{"compound": "MgSrSi", "space_group": "P-6m2", "method": "PBE+D3(BJ)", "mean atomic volume [Å3/atom]": 27}
{"compound": "BaSrGe6", "space_group": "P-6m2", "method": "r²SCAN", "mean atomic volume [Å3/atom]": 25}
{"compound": "TaNbC2", "space_group": "P-6m2", "method": "GGA-PBEsol", "mean atomic volume [Å3/atom]": 13}
{"compound": "MoNaO2", "space_group": "R-3m", "method": "r²SCAN", "mean atomic volume [Å3/atom]": 10}
{"compound": "defect chalcopyrite Ga2HgS4", "space_group": "I-4", "method": "LDA", "mean atomic volume [Å3/atom]": 22, "experimental value": "volume 22.21 Å³/atom (diffraction)"}
{"compound": "AgBaLiSe2", "space_group": "P3m1", "method": "r²SCAN+rVV10", "mean atomic volume [Å3/atom]": 26}
{"compound": "TcMnI6", "space_group": "P312", "method": "r²SCAN+U+rVV10", "mean atomic volume [Å3/atom]": 36}
{"compound": "TaIrTe4", "space_group": "P21/m", "method": "r²SCAN+rVV10", "mean atomic volume [Å3/atom]": 27}